Simulation summary

Q: What does HSE06 give for antisite selenium on the zinc sublattice (Se_{Zn}) in cubic ordered ZnTe0.125Se0.875 [F-43m] (Wyckoff 16e, x = 0.13, y = 0.13, z = 0.13) (remark: further charges may be stable)?
A: The zero phonon line (electron capture at charge +1) is 1.67 eV, the relaxation energy (electron capture at charge +1) is 0.60 eV, the mean phonon energy (electron capture at charge +1) is 21 meV, the lower bound on the Huang Rhys factor (electron capture at charge +1) is 28.5, the classical barrier to nonradiative capture (electron capture at charge +1) is 0.48 eV and the emission peak if radiative (electron capture at charge +1) is 1.07 eV.

Task: estimate the r²SCAN result for orthorhombic CrY2SrN4 [Cmcm].
Answer: resistivity times mean free path along worst axis 855 ×10⁻¹⁶ Ω m²

Q: What does r²SCAN give for orthorhombic PbKIF2 [Cmcm]?
A: The mean Bader basin volume (K) is 19.9 Å³, the mean Bader basin volume (Pb) is 24.0 Å³, the mean Bader basin volume (I) is 49.8 Å³ and the mean Bader basin volume (F) is 15.5 Å³.

Task: estimate the r²SCAN result for hexagonal Mg19Ca5Si12 [P-62m].
Answer: calculated band gap 0.0 eV

Q: What does r2SCAN+U give for triclinic trititanium pentoxide (Ti3O5) [P1]?
A: The mean Bader charge (Ti) is 2.17 e and the mean Bader charge (O) is -1.30 e.

Task: estimate the r2SCAN+rVV10 result for monoclinic SnCs2Se4 [C2/m].
Answer: volume 38 Å³/atom

Task: estimate the r²SCAN result for La5ScMg2 [I4/mmm].
Answer: electrons per atom (filled shells, La 5d) 2.6, band centre from the Fermi level (filled shells, La 5d) -1.02 eV, electrons per atom (filled shells, La 4f) 0.1, band centre from the Fermi level (filled shells, La 4f) -0.60 eV, electrons per atom (filled shells, Sc 3d) 1.6 and band centre from the Fermi level (filled shells, Sc 3d) -0.75 eV

Task: estimate the r²SCAN result for the (101) face of tetragonal CuYSb2 [P4/nmm] (Sb termination above CuSb).
Answer: surface energy 0.8 J/m2

Task: estimate the r²SCAN result for orthorhombic Mo14TaHf [Cmmm].
Answer: unscreened plasma energy of free electrons 7.03 eV, least unscreened plasma energy over polarisations 6.69 eV, lowest plasmon 11.12 eV, plasmonic quality −ε1/ε2 at 633 nm 0.05, sunlight absorbed by an opaque piece 34 % and daylight through a 10 nm film 14 %

Task: estimate the r²SCAN result for monoclinic RhSbP [P21/c].
Answer: highest phonon frequency 426 cm-1, mean phonon frequency 225 cm-1, Debye temperature of the mean phonon frequency 431 K, widest phonon gap 22 cm-1, zero point energy 41.8 meV/atom and isochoric specific heat at 298 K 0.262 J/(g K)

Q: What does r²SCAN give for orthorhombic ZrLu2O5 [Cmcm]?
A: The nearest neighbours (Zr–O) is 2.02 Å and the nearest neighbours (Lu–O) is 2.13 Å.

Task: estimate the r²SCAN result for Ca3Al3NbSi2O14 [P321] (at 300 K).
Answer: cubic forces at classical thermal displacements percent of harmonic 14, four phonon percent of heat carrying phonons scattering 18 and tunnelling percent of conductivity 44

Q: What does PBEsol give for rhombohedral TaK3SeTe3 [R3m] (remark: without LO-TO splitting)?
A: The highest zone-center phonon frequency is 278 cm-1.

Q: What does r²SCAN give for CaPtAl5 [P4/mmm]?
A: The reflectance (450 nm) is 52 %, the reflectance (550 nm) is 63 %, the reflectance (633 nm) is 61 % and the reflectance (650 nm) is 60 %.

Task: estimate the r²SCAN result for the (11-20) face of rhombohedral AuMn2C [R-3m] (film thickness 8.6 Å).
Answer: net magnetic moment 1.6 μB/atom

Task: estimate the r2SCAN+rVV10 result for glassy In0.55Zn0.39Ga0.06O1.305 (remark: a learned potential made the glass; this method failed its lab check; its conductivities tend to be low).
Answer: Allen-Feldman thermal conductivity at 300 K 0.770 W/(m K) and thermal diffusivity at 300 K 0.302 mm²/s

Task: estimate the r2SCAN+rVV10 with HSE06 band edges result for a hydrogen interstitial (H_{i}) in tetragonal SnMgCu2Te4 [I-4] (under the most favorable growth conditions for the defect).
Answer: formation energy with Fermi level in mid gap 1.68 eV

Q: What does r²SCAN give for ScNi2Au [P4/mmm]?
A: The states at the Fermi level is 0.20 per eV per atom.

Task: estimate the r²SCAN result for monoclinic PdRh2Si3 [P21/c].
Answer: formation energy -0.8 eV/atom

Task: estimate the LDA result for monoclinic ordered BeSiP1.5As0.5 [C2].
Answer: mean electron effective mass 0.32 m_e

Q: What does r²SCAN give for tetragonal RhNiMg4 [I422]?
A: The shear modulus is 31.7 GPa, the Young's modulus is 82.5 GPa, the Poisson ratio is 0.30, the density is 4.07 g/cm³, the hydrostatic bulk modulus is 68.6 GPa and the universal anisotropy index is 0.75.

Q: What does r2SCAN-L give for 2H-tantalum ditelluride?
A: The density of states within about 0.2 eV of the Fermi level is 0.932 states/eV per atom.

Q: What does r2SCAN+rVV10 give for C14H4N4F6 [P-1]?
A: The mean electron effective mass is 7.10 m_e.

Q: What does r²SCAN give for bcc vanadium (remark: metallic, and in good metals electrons carry most of the heat)?
A: The electronic thermal conductivity by Wiedemann Franz at 300 K is 26 W/(m K), the bulk over shear modulus is 6.46, the longitudinal sound speed is 6.06 km/s, the transverse sound speed is 2.17 km/s, the mean sound speed is 2.46 km/s, the Debye temperature is 310 K and the minimum lattice thermal conductivity is 1.0 W/(m K).
Experiment gives V (Im-3m) a longitudinal speed of sound of 6023 m/s (293 K), a transverse speed of sound of 2.78 km/s (polycrystal, 293 K) and a Debye temperature of 399 K (compiled low-temperature limit).

Q: What does r2SCAN+D3(BJ) give for C6H6N2OTe2 [P21]?
A: The volume is 12 Å³/atom.

Task: estimate the r2SCAN+SOC result for tetragonal cobalt distannide (CoSn2) [I4/mcm] (ε_[100] = +2.4%, uniaxial).
Answer: volume 18 Å³/atom
In the lab, unstrained CoSn2 (I4/mcm) shows a volume of 18.42 Å³/atom (diffraction).

Q: What does PET-OMat-S (machine-learned potential) give for monoclinic ordered Zn0.5Cd0.5InGaSe2Te2 [C2]?
A: The formation energy is -0.5 eV/atom.

Task: estimate the r2SCAN+rVV10 result for RbRhUSe3 [Cmcm].
Answer: states at Fermi level with spin-orbit coupling 0.39 per eV per atom

Q: What does HSE06 give for Ba3InTi2O9 [P-3m1]?
A: The sizes of the largest moments within atomic spheres (O) is 0.27 μB.

Task: estimate the r2SCAN with HSE06 band edges result for antisite sulfur on the indium sublattice (S_{In}) in orthorhombic silver indium sulfide (under the most favorable growth conditions for the defect) (remark: further charges may be stable).
Answer: formation energy with Fermi level in mid gap 2.11 eV

Q: What does r2SCAN+U give for monoclinic RbCe(SO4)2·H2O [P21/c]?
A: The mean Bader charge (Rb) is 0.91 e, the mean Bader charge (Ce) is 2.34 e, the mean Bader charge (H) is 0.63 e, the mean Bader charge (S) is 4.08 e and the mean Bader charge (O) is -1.41 e.

Task: estimate the r²SCAN result for a boron dopant on a carbon site (B_{C}) in hexagonal TiZr2C [P-6m2] (1 in every 8 substituted) (remark: doubtful: the average over energy may be far from the value at the Fermi level itself, and can even change the other way).
Answer: density of states within about 0.4 eV of the Fermi level 0.765 states/eV per atom